{"compound": "cubic Rb₂SnCl₆", "space_group": "Fm3̄m, cubic", "system": "(331) facet, outermost layer 2 Cl (out of RbCl₃), subsurface RbCl (out of RbCl₃) and Sn", "method": "r2SCAN+rVV10", "surface energy [J/m²]": 0.2}
{"compound": "film of Pm3̄m ScRh₃(111) on R3̄m Sb(0001), coincidence cell 2", "method": "r2SCAN+rVV10", "work of separation [J/m²]": 2.35, "shortest distance across [Å]": 2.55, "contact potential [eV]": 0.0105}
{"compound": "Mg2GeSe4", "space_group": "Pnma", "system": "interstitial H", "method": "r2SCAN with HSE06 band edges", "zero phonon line (hole capture at charge -1) [eV]": 1.50, "relaxation energy (hole capture at charge -1) [eV]": 0.52, "mean phonon energy (hole capture at charge -1) [meV]": 43, "lower bound on the Huang Rhys factor (hole capture at charge -1)": 12.0, "classical barrier to nonradiative capture (hole capture at charge -1) [eV]": 0.45, "emission peak if radiative (hole capture at charge -1) [eV]": 0.97}
{"compound": "tetragonal SrAg₂Zn₂", "space_group": "I4/mmm, tetragonal", "method": "DFT-r2SCAN", "resistivity times mean free path along worst axis [×10⁻¹⁶ Ω m²]": 16.4}
{"compound": "Y3Ni2Rh2Si4", "space_group": "Immm", "method": "DFT-r2SCAN", "shear modulus [GPa]": 70.0, "Young's modulus [GPa]": 180, "Poisson ratio": 0.28, "density [g/cm³]": 6.16, "hydrostatic bulk modulus [GPa]": 137, "universal anisotropy index": 0.18}
{"compound": "gamma-CuBr", "system": "at 2 GPa", "experiment": "CuBr (zinc blende, F-43m) at ambient pressure: band gap = 2.91 eV (300 K)", "method": "DD-r2SCANH", "remark": "doubtful: differences from other cells or methods may come from unequal k-meshes, smearings or other settings", "computed band gap [eV]": 2.0}
{"compound": "Al4Si4C7", "space_group": "R-3m", "method": "DFT-HSE06", "computed band gap [eV]": 1.6}
{"compound": "orthorhombic IrGe", "space_group": "Pnma, orthorhombic", "system": "at 3 GPa", "experiment": "IrGe (Pnma) at ambient pressure: volume = 15.37 Å³/atom (diffraction)", "method": "DFT-PBEsol", "volume [Å³ per atom]": 15}